Computed values

With r²SCAN, we obtain for CaMoO3(SeO3) (space group P-1) a calculated band gap of 2.46 eV. Calculations on aragonite calcium carbonate with DD-r²SCANH yield a calculated band gap of 8.56 eV. Calculations on the (11-20) surface of CdHg3S2Te2 (space group R3m) (4.4 Å film) with HSE yield a calculated band gap of 2.15 eV. With HSE12, we obtain for K$_{4}$NiPdTe$_{4}$ (space group C2/m, No. 12) a calculated band gap of 1.09 eV. Calculations on a (001) film of Ni$_{5}$SnAs$_{2}$ (about 11 Å thick (on the ordered crystal's own axes), with Bi for the outermost As) with MS1 yield a calculated band gap of 0.00 eV. Calculations on Hf$_{2}$ZrSe$_{6}$ (space group P-3m1, No. 164) with HSE yield a calculated band gap of 1.00 eV. With DD-RSH-CAM, we obtain for beta-Al2TiO5 (space group Cmcm) a calculated band gap of 6.60 eV. With GGA-PBEsol, we obtain for Ti3WCN (space group #44) a calculated band gap of 0.00 eV. Calculations on Ac$_{2}$Sc$_{2}$Ge$_{2}$C (space group I4/mmm, No. 139) with r²SCAN yield a calculated band gap of 0.00 eV. With DD-RSH-CAM with spin-orbit coupling, we obtain for Li$_{3}$Mg$_{2}$ZnAs$_{3}$ (space group I-4m2, No. 119) a calculated band gap of 1.94 eV. Calculations on EuBiW$_{2}$O$_{9}$ (space group Pnma, No. 62) with HSE06, corrected for spin-orbit coupling yield a calculated band gap of 2.82 eV. With HSE, we obtain for Li$_{2}$In (space group Cmcm, No. 63) a calculated band gap of 0.00 eV. With HSE, we obtain for the (010) facet of V$_{2}$Rh$_{3}$ (space group Immm, No. 71) (3.6 Å film) a calculated band gap of 0.00 eV. Calculations on the (11-20) facet of BaPd$_{2}$Ge (space group P6$_{3}$/mmc, No. 194) (6.6 Å film) with HSE yield a calculated band gap of 0.00 eV. Calculations on NaYbSe$_{2}$ (space group P6$_{3}$/mmc, No. 194) with ωB97X (remark: 4f levels left out) yield a calculated band gap of 7.29 eV. When NaYbSe2 (R-3m) is measured, the band gap is 1.9 eV (optical absorption). With HSE, we obtain for Hf$_{3}$V$_{2}$Se$_{9}$Te (space group P3m1, No. 156) a calculated band gap of 0.00 eV. With HISS, we obtain for Sc4SbTe4 (space group C2/m) (-2% uniaxial strain along [001]) a calculated band gap of 0.00 eV. With HSE06+D3, we obtain for HfSHBr (space group R3m, No. 160) a calculated band gap of 3.12 eV. Calculations on the (10-11) facet of omega-phase titanium (6.8 Å film) with LDA yield a calculated band gap of 0.00 eV. As measured, bulk Ti (P63/mmc) has a band gap of 0 eV (a metal, no gap). Calculations on CsSr2Nb3O10 (space group P4/mmm) with r²SCAN yield a calculated band gap of 1.97 eV. Calculations on RbAcMo$_{2}$O$_{8}$ (space group P4/nnc, No. 126) with r²SCAN yield a calculated band gap of 4.34 eV. With HSE, we obtain for gibbsite Al(OH)3 (space group P21/c) a calculated band gap of 7.32 eV. With HSE06+D3(BJ), we obtain for CaSn$_{2}$N$_{2}$ (space group R-3m, No. 166) a calculated band gap of 1.78 eV. Calculations on Na$_{3}$Ce$_{2}$ZrSe$_{6}$ (space group C2/m, No. 12) with HSE yield a calculated band gap of 0.56 eV. With PBEsol+DMFT, we obtain for H6FeO3F3 (space group R3m) (remark: not the ground state) a calculated band gap of 5.71 eV. With r²SCAN, we obtain for Ni$_{4}$AlAs$_{3}$ (space group P-6m2, No. 187) a calculated band gap of 0.00 eV. Calculations on Cs$_{2}$LiIrCl$_{6}$ (space group P-3m1, No. 164) with HISS yield a calculated band gap of 4.48 eV. With HSE, we obtain for Li2GaAlTe4 (space group I-4) a calculated band gap of 2.49 eV. Calculations on K$_{5}$V$_{3}$O$_{10}$ (space group P4$_{1}$2$_{1}$2, No. 92) with r²SCAN yield a calculated band gap of 3.46 eV. Calculations on C5H9DyN2O8 (space group C2221, no. 20) with HSE (remark: 4f levels left out) yield a calculated band gap of 6.36 eV. With r²SCAN, we obtain for Li$_{2}$Np$_{3}$PuS$_{6}$ (space group C2/m, No. 12) a calculated band gap of 0.00 eV. With HSE, we obtain for ordered Mg$_{0.25}$Zn$_{0.5}$Hg$_{0.25}$S$_{0.25}$Te$_{0.75}$ (space group Amm2, No. 38) a calculated band gap of 0.94 eV.